We ran r2SCAN on Pd6In2H [Fm-3m] and found that its convex hull distance ΔE_hull is 10 meV per atom, its E_coh is 4.00 eV atom⁻¹, its N(EF) is 0.41 per eV per atom, its γ_bare is 8.73 mJ/(mol K²) and its theoretical density is 11.11 g/cm3. When Ga3Os [P4_2/mnm] is calculated with r2SCAN, the molar heat capacity at constant volume at 50 K is 30.0 J/(mol K), the molar heat capacity at constant volume at 100 K is 64.4 J/(mol K), the molar heat capacity at constant volume at 200 K is 87.6 J/(mol K), the molar heat capacity at constant volume at 298 K is 94.0 J/(mol K), the molar heat capacity at constant volume at 600 K is 98.4 J/(mol K) and the molar heat capacity at constant volume at 1000 K is 99.2 J/(mol K). When Sn2GaMg4 [P1] is calculated with r2SCAN, the convex hull distance ΔE_hull is 160 meV per atom, the E_coh is 2.38 eV atom⁻¹, the N(EF) is 0.30 per eV per atom, the γ_bare is 4.90 mJ/(mol K²), the theoretical density is 4.15 g/cm3 and the ΔEf with SOC is -0.069 eV atom⁻¹. Experimentally, LiBr (Fm-3m) has a linear thermal expansion coefficient of 50 10⁻⁶/K (NaCl type), a Grüneisen parameter of 1.7 (298.15 K, thermodynamic), a heat capacity of 48.91 J/(mol K) (298 K) and a standard entropy of 74.3 J/(mol K) (298 K). When B1 lithium bromide (LiBr) is calculated with PBEsol, the average linear thermal expansion coefficient at room temperature is 43.49 ×10⁻⁶ K⁻¹, the Grüneisen parameter at room temperature is 1.918, the constant-pressure heat capacity (Cp) at room temperature is 50.62 J/(mol K) and the entropy S at T = 298.15 K is 71.86 J/(mol K). When CoPt6In [P4/mmm] is calculated with PBEsol+DMFT (remark: not the ground state), the Sommerfeld coefficient γ is 57.080 mJ/(mol K²). When Mo2Rb3Cl9 [P6_3/mmc] is calculated with r2SCAN+U+rVV10, the phonon entropy at 50 K is 101 J/(mol K), the phonon entropy at 100 K is 235 J/(mol K), the phonon entropy at 200 K is 428 J/(mol K), the phonon entropy at 298 K is 556 J/(mol K), the phonon entropy at 600 K is 792 J/(mol K) and the phonon entropy at 1000 K is 970 J/(mol K). We ran r2SCAN, harmonic, at constant volume on Na3GaF6 [P21/c] and found that its harmonic heat capacity CV at 298 K (r2SCAN) is 215 J/(mol K). We ran PET-OMAD-S (machine-learned potential) on PtNi3Si8 [Pm-3m] and found that its average linear thermal expansion coefficient at room temperature is 10.24 ×10⁻⁶ K⁻¹, its Grüneisen parameter at room temperature is 1.766, its constant-pressure heat capacity (Cp) at room temperature is 264.8 J/(mol K) and its entropy S at T = 298.15 K is 280.1 J/(mol K). When FeWTa2 [P4/mmm] is calculated with r2SCAN, the convex hull distance ΔE_hull is 54 meV per atom, the E_coh is 7.18 eV atom⁻¹, the N(EF) is 0.63 per eV per atom, the γ_bare is 5.92 mJ/(mol K²), the theoretical density is 15.88 g/cm3 and the ΔEf with SOC is -0.050 eV atom⁻¹. When CdHgNa2F8 [P-1] is calculated with r2SCAN, the convex hull distance ΔE_hull is 34 meV per atom, the E_coh is 2.93 eV atom⁻¹, the N(EF) is 0.19 per eV per atom, the γ_bare is 5.5 mJ/(mol K²), the theoretical density is 5.29 g/cm3 and the ΔEf with SOC is -2.044 eV atom⁻¹. We ran r2SCAN+rVV10 on C4H4CoN2O6V2 [C2/c] and found that its molar heat capacity at constant volume at 50 K is 40 J/(mol K), its molar heat capacity at constant volume at 100 K is 103 J/(mol K), its molar heat capacity at constant volume at 200 K is 190 J/(mol K), its molar heat capacity at constant volume at 298 K is 249 J/(mol K), its molar heat capacity at constant volume at 600 K is 353 J/(mol K) and its molar heat capacity at constant volume at 1000 K is 408 J/(mol K). We ran r2SCAN on Ir2BaAsP [I4mm] and found that its convex hull distance ΔE_hull is 6 meV per atom, its E_coh is 5.38 eV atom⁻¹, its N(EF) is 0.52 per eV per atom, its γ_bare is 6.15 mJ/(mol K²), its theoretical density is 10.04 g/cm3 and its ΔEf with SOC is -0.853 eV atom⁻¹. We ran r2SCAN on Mg2Au4GaSn [R-3m] and found that its convex hull distance ΔE_hull is 95 meV per atom, its E_coh is 3.22 eV atom⁻¹, its N(EF) is 0.26 per eV per atom, its γ_bare is 4.96 mJ/(mol K²), its theoretical density is 11.64 g/cm3 and its ΔEf with SOC is -0.321 eV atom⁻¹. We ran r2SCAN on Co2MgY6 [Immm] and found that its convex hull distance ΔE_hull is 29 meV per atom, its E_coh is 4.04 eV atom⁻¹, its N(EF) is 1.04 per eV per atom, its γ_bare is 22.14 mJ/(mol K²) and its theoretical density is 4.79 g/cm3. We ran r2SCAN+rVV10 on ScPoBr [Pmmn] and found that its molar heat capacity at constant volume at 50 K is 36.3 J/(mol K), its molar heat capacity at constant volume at 100 K is 57.6 J/(mol K), its molar heat capacity at constant volume at 200 K is 69.3 J/(mol K), its molar heat capacity at constant volume at 298 K is 72.3 J/(mol K), its molar heat capacity at constant volume at 600 K is 74.1 J/(mol K) and its molar heat capacity at constant volume at 1000 K is 74.7 J/(mol K). When Ti2ScSb [Cmcm] is calculated with r2SCAN, the convex hull distance ΔE_hull is 0.0 meV per atom, the E_coh is 4.62 eV atom⁻¹, the N(EF) is 0.86 per eV per atom, the γ_bare is 8.08 mJ/(mol K²), the theoretical density is 5.39 g/cm3 and the ΔEf with SOC is -0.636 eV atom⁻¹.